First-principles data

HSE06 with spin–orbit coupling gives conduction-band electrons in Ba$_{2}$V$_{2}$O$_{7}$ (C2/m) a Seebeck coefficient at 600 K (doping 1e+18 per cm³) of -777 μV/K, a Seebeck coefficient at 600 K (doping 1e+19 per cm³) of -579 μV/K, a Seebeck coefficient at 600 K (doping 1e+20 per cm³) of -381 μV/K and a Seebeck coefficient at 600 K (doping 1e+21 per cm³) of -187 μV/K.
r²SCAN+rVV10 gives Sr$_{3}$Ge$_{2}$P$_{4}$ (P2$_{1}$/c) a volume of 25 Å³ per atom. Experimentally, it has a volume of 25.29 Å³/atom (diffraction).
HSE predicts that Ba on Hf's site next to F on O's site in monoclinic HfO2 (P21/c) (remark: the host may rearrange around Ba_Hf–F_O(+2); a lower state of Ba_Hf–F_O(+2) may be missing) has a net spin moment (charge +2) of 1 μB.
r²SCAN gives Mn on Ga's site next to Si on Ga's site in wurtzite GaN (P63mc) a binding energy (positive if they attract) (Mn_Ga(+1) + Si_Ga(+1) → Mn_Ga–Si_Ga(+2)) of -0.28 eV, a binding energy (positive if they attract) (Mn_Ga(0) + Si_Ga(+1) → Mn_Ga–Si_Ga(+1)) of 0.18 eV and a binding energy (positive if they attract) (Mn_Ga(-1) + Si_Ga(+1) → Mn_Ga–Si_Ga(0)) of 0.58 eV.